First-principles data

1. Hf4PtAg [P4/mmm]: r2SCAN+rVV10 formation energy -0.45 eV per atom
2. BaAl2Se4 [Cccm]: PBEsol ΔSCF, scaled to measurement estimated energy of Ce³⁺'s lowest 4f-5d absorption 3.32 eV
3. DyTmO2(CN2) [P3m1]: r2SCAN shifted to the HSE06 gap refractive index at long wavelengths 1.95, electronic permittivity 3.80, refractive index at 589 nm 1.98, birefringence at long wavelengths 0.330, birefringence at 589 nm 0.360, Abbe number 39
4. Zr2CoPt [Amm2]: r²SCAN largest spin moment within a sphere 1.07 μB
5. Mg15BeB144N16 [R3m]: r²SCAN formation energy -0.42 eV per atom
6. Mo, +0.8% (111) biaxial strain: PBEsol+DMFT largest lasting moment of a d shell in the paramagnet 0.087 μB, largest instantaneous moment of a d shell 1.750 μB, mass enhancement of the quasiparticles 1.103
7. SiO2 (110) (I-42d) on CuGaSe2 (101): r2SCAN+rVV10 with HSE06 band edges valence offset (film less substrate) -4.10 eV, conduction offset (film less substrate) 2.36 eV
8. Hg4SiO4 [P-1]: r2SCAN+rVV10 net magnetic moment 0.00 μB per atom
9. Na5Sm4Si4O16F [I-4]: r²SCAN powder d 0.18 pm/V, largest d with pump and harmonic polarised alike 0.25 pm/V, Miller ratio 0.023 pm/V
10. HgNpSnBr6 [P312]: r2SCAN+rVV10 volume 38.8 Å³ per atom
11. AlAs, vacancy-mediated Sc diffusion on the Al sublattice, triply negative: r²SCAN migration barrier (in all three dimensions) 1.83 eV, top of the highest hop in which the guest moves 0.43 eV
12. ScHfPdAu [F-43m]: r²SCAN interband ε2 (0.5 eV) 62, interband ε2 (0.75 eV) 31, interband ε2 (1 eV) 13, interband ε2 (1.25 eV) 8.5, interband ε2 (1.5 eV) 8.0, interband ε2 (2 eV) 6.5
13. NaLi5Sn4 [R3m]: r²SCAN (remark: metallic, and in good metals electrons carry most of the heat) bulk over shear modulus 3.15, longitudinal sound speed 3.18 km/s, transverse sound speed 1.50 km/s, mean sound speed 1.69 km/s, Debye temperature 179 K, minimum lattice thermal conductivity 0.43 W/(m K)
14. C8N4H24BrCl [P21]: r²SCAN mean distance from Br to its 3 nearest neighbours 2.382 Å, mean distance from Cl to its 3 nearest neighbours 2.273 Å
15. Sc8Pd2Pt [C2/m]: r²SCAN resistivity times mean free path along worst axis 68.5 ×10⁻¹⁶ Ω m², spin polarisation of current 13 %
16. Ag5InSn [C2/c]: r²SCAN field gradient Vzz (In) 15.0 ×10²¹ V/m², field gradient's asymmetry (In) 0.08, quadrupole coupling size (In) 280 MHz, highest NQR line (In) 46.6 MHz, field gradient Vzz (Sn) 13.1 ×10²¹ V/m², field gradient's asymmetry (Sn) 0.28